Computed values

| crystal | space group | system | experiment | method | remark | result |
|---|---|---|---|---|---|---|
| PdTe | Fm-3m | - | - | r2SCAN, for the best-conducting or the mean polarisation | - | energy ħω_pl of the lowest plasma resonance (highest-conductivity or mean polarisation) 16.22 eV |
| K2MoBr4 | P4/mmm | - | - | r2SCAN+U | - | E_form -1.4 eV/atom |
| Ba point defect in the GaN host | - | - | - | HSE06 momentum matrix elements and transition energies | - | electron capture coefficient (radiative) 0.127 10⁻¹³ cm³/s |
| SrCaAs2O7 | P21/c | - | - | r2SCAN | - | total magnetic moment per atom 0.0 μB/atom |
| WC-type MoC | - | - | MoC (hexagonal): Poisson's ratio 0.204 | PBEsol | - | elastic tensor component C13 180.4 GPa; elastic tensor component C33 897.5 GPa; elastic tensor component C44 275.3 GPa; ν (Hill average) 0.219; polycrystalline P-wave velocity 9.014 km s⁻¹; polycrystalline shear wave velocity 5.405 km s⁻¹ |
| fcc Ir | Fm-3m | - | volume 14.15 Å³/atom (diffraction) | rev-vdW-DF2 | - | mean atomic volume 14 Å^3/atom |
| SbOF | Pca21 | - | - | r2SCAN | - | volumetric mass density 5.27 g cm⁻³; decomposition energy ΔE_d (compound minus competing phases) 31 meV atom⁻¹; cohesive energy 3.97 eV/atom |
| CuAu-ordered InGaSb2 | - | - | - | HSE06 | doubtful: it includes the strain energy of another functional's geometry | InSb–GaSb mixing energy (F-43m endmembers as reference) 17.14 meV atom⁻¹ |
| (101) LaN2 surface | I4/mcm | - | - | PBE | perhaps lowered by a distortion | E_surf 0.2 J m⁻² |
| TiAgMoAl5 | P4/mmm | - | - | PET-OMat-S (machine-learned potential) | - | lowest zone-centre optic mode frequency (negative when imaginary) 127.9 cm⁻¹ |
| RbBr2Cl | P4mm | - | - | r2SCAN+rVV10 | - | E_form -1.1 eV/atom |
| rocksalt TaC | Fm-3m | at 12 GPa | - | LDA | without LO-TO splitting | highest phonon wavenumber at q = 0 (without LO–TO splitting) 602 cm⁻¹ |
| CdOsF6 | R-3 | - | - | r2SCAN | - | largest atom-resolved magnetic moment 1.01 μ_B; saturation magnetic polarisation J_s 0.00 T |
| AsClF6 | P1 | - | - | r2SCAN+D4 | - | volumetric mass density 2.84 g cm⁻³; decomposition energy ΔE_d (compound minus competing phases) 75 meV atom⁻¹ |
| NaSb3F10 | Cm | - | NaSb3F10 (P63): optical gap 5.0 eV (at an unstated temperature) | HSE06 | - | calculated band gap 5.6 eV |
| B2 PdCu | - | - | - | MACE-MPA-0 (machine-learned potential) | - | G_VRH 44.55 GPa; Young's modulus E in the Hill approximation 121.2 GPa; elastic tensor component C11 160.9 GPa; elastic tensor component C12 135.3 GPa; elastic tensor component C44 95.64 GPa; ν (Hill average) 0.360 |
| La5Ru3Al2 | I213 | - | - | r2SCAN | - | volumetric mass density 7.09 g cm⁻³; decomposition energy ΔE_d (compound minus competing phases) -37 meV atom⁻¹; cohesive energy 5.05 eV/atom; total DOS at the Fermi energy 0.64 per eV per atom |
| AcBN2 | Cmc21 | - | - | r2SCAN | without LO-TO splitting | highest phonon wavenumber at q = 0 (without LO–TO splitting) 1209 cm⁻¹ |
| Ga2PAs | R-3m | on the lattice of Al2PAs | - | GFN1-xTB (tight binding) | - | bulk modulus B_0 124 GPa |
| ZnSnP2 | P-4m2 | - | ZnSnP2 (I-42d): formation enthalpy -86.6 kJ/mol | r2SCAN+rVV10 | - | E_form -0.3 eV/atom |
| Tl2SBr6 | Fm-3m | - | - | r2SCAN+rVV10 | - | calculated E_P at the smallest direct gap 1.17 eV; calculated absorption onset offset E_onset − E_g 0.36 eV |
| MgZn2SeTe2 | I-4m2 | - | - | PET-OMat-S+D3(BJ) (machine-learned potential) | - | bulk modulus B_0 48 GPa |
| zincblende SiC | - | at 5 GPa | SiC (F-43m) at ambient pressure: volume 10.35 Å³/atom (diffraction) | Tersoff (force field) | - | mean atomic volume 10 Å^3/atom |
| Mg2H2O | P-3m1 | orbitals: H Mg O | - | r2SCAN+rVV10 | - | exfoliation energy normalised by in-plane area 16.1 meV/Å^2; relative H-s weight at the valence band edge of the isolated layer 84 %; relative Mg-s weight at the valence band edge of the isolated layer 0.0 %; relative O-s weight at the valence band edge of the isolated layer 0.0 %; proportion of oxygen p states at the top of the valence band of a free-standing single layer 13 %; proportion of hydrogen s states at the bottom of the conduction band of a free-standing single layer 1 % |
| 1T-PtSe2 | - | - | - | HSE06+D3 | - | E_form -0.5 eV/atom |
| Ba3Pb5S8 | R3m | - | - | r2SCAN+rVV10 | - | decomposition energy ΔE_d (compound minus competing phases) 15 meV atom⁻¹ |
| TlI5 | P-1 | - | - | r2SCAN+rVV10 | without LO-TO splitting | highest phonon wavenumber at q = 0 (without LO–TO splitting) 171 cm⁻¹ |
| Cs3Mg2ZnBi3 | Cmme | - | - | r2SCAN+rVV10 | - | volumetric mass density 5.76 g cm⁻³; cohesive energy 2.24 eV/atom |
| zincblende InP | - | +1.5% biaxial strain in the (001) plane, other dimensions held | - | PBEsol | - | strain energy 5.004 meV atom⁻¹; average in-plane stress (tensile positive) 2.063 GPa |
| V3CO3 | Pm-3m | - | - | PBE | - | total magnetic moment per atom 0.1 μB/atom |
| ZrTiN2I2 | Pmm2 | two-dimensional crystal, 2 layers | - | PBE+D3(BJ) | - | energy of cleavage 0.3 J m⁻² |
| CoGeSe3 | P42/mcm | - | - | r2SCAN | - | largest atom-resolved magnetic moment 2.23 μ_B; saturation magnetic polarisation J_s 0.00 T; min(E_non-FM) − E_FM -138 meV per magnetic atom |